Simulation summary

Within DFT (r2SCAN), rhombohedral chromium(III) carbodiimide (R-3c, #167) (T = 600 K) is found to have a phonon frequency at which cumulative κ_lat reaches 50% of the total of 101 1/cm.

Experiment gives VPO4 (Cmcm) an ordered moment of 0.8 μB (for V, 2 K, neutron powder diffraction). VPO4 (Cc) was studied in r2SCAN+U, where its local magnetic moment on V equals 1.60 μB.

Within DFT (r2SCAN), cubic FeRhIrAl (F-43m, #216) is found to have a Fe 3d partial density of states at the Fermi level per eV per Fe atom of 1.01, a Rh 4d partial density of states at the Fermi level per eV per Rh atom of 0.58, an Ir 5d partial density of states at the Fermi level per eV per Ir atom of 0.22 and an Al 3p partial density of states at the Fermi level per eV per Al atom of 0.14.

Within DFT (r2SCAN), tetragonal VNi7Sb2As2 (I4/mmm, #139) is found to have a magnetization of 0.052 T and a P(E_F) of 27 %.

The Ca_Sn defect in orthorhombic dicalcium stannate (Imma, #74) (in the growth environment that most promotes this defect) was studied in r2SCAN with HSE06 band edges (remark: further charges may be stable), where its formation energy with the Fermi level at midgap equals 1.84 eV.

tetragonal Mg2ZnMoN4 (I-42m, #121) (T = 300 K) was studied in DFT (r2SCAN), where its a-axis lattice thermal conductivity of a single 100 nm grain equals 13 W/m·K, its lattice thermal conductivity along the b axis within a single 100 nm grain equals 13 W/m·K and its intragrain lattice thermal conductivity along c for a grain size of 100 nm equals 8.9 W/m·K.

Within hybrid DFT (HSE06), monoclinic LiEuYS3 (C2/m, #12) is found to have a theoretical band-gap energy of 0.9 eV.

Within r2SCAN+rVV10, monoclinic K2RuBr4Cl2 (C2/m, #12) is found to have a Bader volume averaged over K sites of 21.5 Å3, a Bader volume averaged over Ru sites of 13.4 Å3, a Bader volume averaged over Br sites of 34.5 Å3 and a Bader volume averaged over Cl sites of 28.6 Å3.

Within DFT (r2SCAN), NiGaS2 (R3m) is found to have a Bader volume averaged over Ni sites of 12.9 Å3, a Bader volume averaged over Ga sites of 12.9 Å3 and a Bader volume averaged over S sites of 22.3 Å3.

Within r2SCAN+SOC, V3C2Si (P63/mmc) is found to have a V/N of 10 A^3/atom.

tetragonal Mg3Cu4Al (P4/mmm, #123) (constrained to the Mg3Rh4Al lattice) was studied in hybrid DFT (HSE06), where its theoretical band-gap energy equals 0.0 eV.

Within DFT (r2SCAN), monoclinic Y4RuAl (C2/c, #15) is found to have an Y 4d electron count per atom (filled states) of 2.0, an occupied Y 4d band centre relative to E_F of -1.58 eV, a Ru 4d electron count per atom (filled states) of 7.5, an occupied Ru 4d band centre relative to E_F of -2.21 eV, an Al 3p electron count per atom (filled states) of 2.5 and an occupied Al 3p band centre relative to E_F of -1.55 eV.

Within r2SCAN+SOC, tetragonal In2GeS (I-42d, #122) (remark: The undoped crystal's own electrons and holes change the coefficient by 10 μV/K or more up to 10¹⁹ per cm³ at 600 K and up to 10²⁰ at 900 K, and the second set's often at heavier doping and lower temperature too. Those values, of which some even have their sign reversed, hang on the gap, and on giving electrons and holes the same relaxation time. r2SCAN usually makes a gap too narrow. HSE06 gives these bands a gap of 0.70 eV) is found to have a σ/τ (undoped, 300 K) of 0.0013 ×10¹⁸ per Ω m s, a σ/τ (undoped, 600 K) of 0.17 ×10¹⁸ per Ω m s and a σ/τ (undoped, 900 K) of 0.90 ×10¹⁸ per Ω m s.

tetragonal palladium monoselenide (P42/m, #84) (T = 300 K) was studied in DFT (r2SCAN), where its Λ_median of heat-carrying phonons equals 110 nm, its median heat-carrier speed equals 2.0 km s⁻¹ and its median lifetime of heat-carrying phonons equals 52 ps.

monoclinic CdPoAt (C2/m, #12) was studied in r2SCAN+rVV10, where its Cd 4d electron count per atom (filled states) equals 10, its centre of gravity of the occupied Cd 4d states with respect to the top of the valence band equals -8.66 eV, its Po 6p electron count per atom (filled states) equals 4.4, its centre of gravity of the occupied Po 6p states with respect to the top of the valence band equals -2.23 eV, its At 6p electron count per atom (filled states) equals 5.5 and its centre of gravity of the occupied At 6p states with respect to the top of the valence band equals -2.26 eV.

Within DFT (r2SCAN), tetragonal LaNiRhSnSb (P4/nmm, #129) is found to have a N(E_F) of 0.72 per eV per atom.

Within DFT (r2SCAN), WMo2 (I4/mmm) is found to have an imaginary part of the interband dielectric function at 0.5 eV of 23, an imaginary part of the interband dielectric function at 0.75 eV of 22, an imaginary part of the interband dielectric function at 1 eV of 21, an imaginary part of the interband dielectric function at 1.25 eV of 18, an imaginary part of the interband dielectric function at 1.5 eV of 20 and an imaginary part of the interband dielectric function at 2 eV of 28.

hexagonal La5Pb3 (P63/mcm, #193) was studied in DFT (r2SCAN), where its N(E_F) equals 0.51 per eV per atom.

tetragonal rutile stannic oxide (uniaxial strain ∥ [110]: +0.8%) was studied in DFT (PBEsol), where its lowest zone-center optical phonon frequency (negative if imaginary) equals 107.8 1/cm.

Within DFT (r2SCAN), monoclinic CaPd2In2 (P21/m, #11) is found to have an imaginary part of the interband dielectric function at 3 eV of 9.4 and an imaginary part of the interband dielectric function at 5 eV of 4.8.

Within DFT (r2SCAN), BiTlF6 (R-3) (remark: doubtful: it relaxed to a cell whose proportions differ from the given one's by over 8%) is found to have a lowest zone-center optical phonon frequency (negative if imaginary) of 60.57 1/cm, an average high-frequency dielectric constant of 2.899 and a long-wavelength index of refraction (isotropic average) of 1.703.

Within DFT (r2SCAN), Li2ZrF6 (C2/c) is found to have a highest polar LO phonon frequency of 684 1/cm.

Within DFT (r2SCAN), trigonal In3Ga3P4Sb2 (P3m1, #156) is found to have a lowest zone-center optical phonon frequency (negative if imaginary) of 27.84 1/cm.

Within DFT (r2SCAN), orthorhombic SiB4O8 (Pba2, #32) is found to have a shear modulus G of 148 GPa and an elastic modulus (E) of 355 GPa.

Within MS-PBEl, the Ge_P defect in orthorhombic In4NPAs2 (Pmm2, #25) (1 of 4 replaced) (remark: doubtful: it includes the strain energy of another functional's geometry) is found to have a ΔE_sub of 1.3 eV.

rhombohedral Cr3N2 (R-3m, #166) was studied in MACE-MPA-0 (machine-learned potential), where its lowest zone-center optical phonon frequency (negative if imaginary) equals 143.0 1/cm.

Sr2TaNO3 (Cmcm) was studied in DFT (PBEsol), where its lowest zone-center optical phonon frequency (negative if imaginary) equals -81.34 1/cm.

Within DFT (r2SCAN), orthorhombic Y5Si2Sb2 (Cmce, #64) is found to have a bulk elastic modulus of 63 GPa.

monoclinic La4AsPS2 (P2/m, #10) was studied in r2SCAN+rVV10, where its single-crystal elastic constant C44 equals 65.5 GPa, its single-crystal elastic constant C55 equals 64.2 GPa, its single-crystal elastic constant C66 equals 47.7 GPa, its single-crystal elastic constant C15 equals -25.5 GPa, its single-crystal elastic constant C25 equals 23.7 GPa and its single-crystal elastic constant C35 equals -0.5 GPa.

tetragonal Cr4MnAl2 (I4/mmm, #139) (double counting: fixed, bands: r2scan, kelvin: 600) was studied in r2SCAN+DMFT at 600 K with a fixed double counting, paramagnetic, where its charge gap of the paramagnetic DMFT solution equals 0.0 eV, its largest long-time local moment (z component, paramagnetic DMFT) equals 1.58 μB and its largest DMFT instantaneous local moment m_inst along the spin quantisation axis equals 2.56 μB.

Within DFT (r2SCAN), tetragonal Pd9Ge2Bi (P4/mmm, #123) is found to have a colour parameter L* of 86, a colour parameter a* of 0.00, a CIELAB yellow-blue coordinate b* of 1 and a C* value in CIELAB color space of 1.

Holes in La2CuSbS5 (Ima2) was studied in HSE06+SOC, where its S at carrier concentration 1e+18 cm⁻³ and T = 600 K equals 736 μV/K, its S at carrier concentration 1e+19 cm⁻³ and T = 600 K equals 538 μV/K, its S at carrier concentration 1e+20 cm⁻³ and T = 600 K equals 343 μV/K and its S at carrier concentration 1e+21 cm⁻³ and T = 600 K equals 164 μV/K.